We ran r2SCAN on AsBa2F2SbZn2 (space group P4mm) and found that its atomic volume is 22.8 Å³/atom.
Experiment gives S4TaTl3 (I-43m) a volume of 28.20 Å³/atom (diffraction). We ran HSE06 on S4TaTl3 (space group I-43m) and found that its atomic volume is 29.7 Å³/atom.
When Eu2RhIrSn4 (space group Amm2) is calculated with r2SCAN, the atomic volume is 23.2 Å³/atom.
When Sc2ZrFe2Ru4Sb3 (space group I4/mmm) is calculated with PBEsol, the atomic volume is 15.4 Å³/atom.
We ran PBEsol on MoTa5W2 (space group P4/mmm) and found that its atomic volume is 16.8 Å³/atom.
When FrBiBr6 (space group R-3) (+0.75% biaxial strain in the (11-20) plane) is calculated with HSE06, the atomic volume is 40.9 Å³/atom.
Experimentally, NiP2 (C2/c) has a volume of 14.50 Å³/atom (diffraction). When NiP2 (space group P2_1/c) is calculated with PET-OMAD-S (machine-learned potential), the atomic volume is 13.6 Å³/atom.
When MoPt3 (space group Pmmn) is calculated with PET-OMat-S (machine-learned potential), the atomic volume is 15.4 Å³/atom.
We ran r2SCAN+rVV10 on La5N2Pt2 (space group Ima2) and found that its atomic volume is 25.3 Å³/atom.
When CaFeNbO7Zr (space group Cc) is calculated with r2SCAN+U, the atomic volume is 12.1 Å³/atom.
When AlTa5 (space group Cmmm) (+0.75% strain applied along the [010] axis) is calculated with PBEsol, the atomic volume is 17.4 Å³/atom.
When Ag3In2Sn2 (space group C2/m) is calculated with r2SCAN, the atomic volume is 23.2 Å³/atom.
When Ge4Rh4ScTi (space group Cmmm) is calculated with r2SCAN, the atomic volume is 16.2 Å³/atom.
When CuO7V2Zn (space group C2) is calculated with r2SCAN, the atomic volume is 13.2 Å³/atom.
We ran r2SCAN+rVV10 on Rb2SnTe3 (space group P-1) and found that its atomic volume is 42.5 Å³/atom.
When B2CoIr2Sc (space group Cccm) is calculated with r2SCAN, the atomic volume is 12.0 Å³/atom.
When ordered BiAl0.5Ga0.5O3 (space group Pcc2) is calculated with SevenNet-0 (machine-learned potential), the atomic volume is 14.2 Å³/atom.
In the lab, Ca4Al6WO16 (I-43m) shows a volume of 14.85 Å³/atom (diffraction). When Ca4Al6WO16 (space group I-43m) is calculated with B3LYP, the atomic volume is 15.5 Å³/atom.
When BaPd2Sn2 (space group P-1) is calculated with PET-OMAD-S (machine-learned potential), the atomic volume is 24.5 Å³/atom.
When IrMg5Pd4 (space group P4/mmm) is calculated with r2SCAN, the atomic volume is 15.5 Å³/atom.
We ran r2SCAN on V2CrZn (space group P4/mmm) and found that its atomic volume is 12.9 Å³/atom.
We ran HSE06 on Al8Bi3P5 (space group Amm2) and found that its atomic volume is 24.2 Å³/atom.
When Ba2Ir3RhSb4 (space group P-4m2) is calculated with r2SCAN, the atomic volume is 23.2 Å³/atom.
When La5O12Si2 (space group C2/m) is calculated with PBEsol, the atomic volume is 14.1 Å³/atom.